DFT results

| Formula | Symmetry | Theory | Compression modulus [GPa] | lab value |
|---|---|---|---|---|
| Gd3ONSe2 | C2/m | DFT (r2SCAN) | 75 | - |
| alpha-arsenic telluride | C2/m | MS2 | 23 | bulk modulus = 24 GPa (powder, high-pressure X-ray diffraction) |
| SnMnMg | P4/nmm | DFT (r2SCAN) | 54 | - |
| In2Ca8Ge | C2/m | DFT (r2SCAN) | 28 | - |
| InScO3 | R-3 | DFT (r2SCAN) | 183 | - |
| CrVO4-type gallium phosphate | - | DFT (r2SCAN) | 125 | - |
| V2Te3Se | Pm | r2SCAN+rVV10 | 38 | - |
| Al2Pt2PdZr3Mg | Amm2 | DFT (r2SCAN) | 145 | - |
| In2Ga4PSb5 | P3m1 | MACE-MPA-0 (machine-learned potential) | 47 | - |
| RuV3Ti2 | P63/mmc | DFT (r2SCAN) | 188 | - |
| AuPtAl2Ba | I4mm | MACE-MPA-0 (machine-learned potential) | 48 | - |
| Y3ScAl8 | R3m | DFT (r2SCAN) | 87 | - |
| MgBaGeSe4 | P4/nbm | DFT-PBEsol | 25 | - |
| Pt2GaGe | Pmc21 | DFT (r2SCAN) | 150 | - |
| Zr3BaO4F6 | Fm-3m | DFT (r2SCAN) | 167 | - |
| PbGeO4 | Pbcn | DFT (r2SCAN) | 179 | - |